rock-salt indium monotelluride (-2% strain applied along the [110] axis) was studied in LDA, where its calculated band gap equals 0.00 eV. When unstrained InTe (tetragonal TlSe-type, I4/mcm) is measured, the band gap is 0.4 eV (77 K, scanning tunnelling spectroscopy).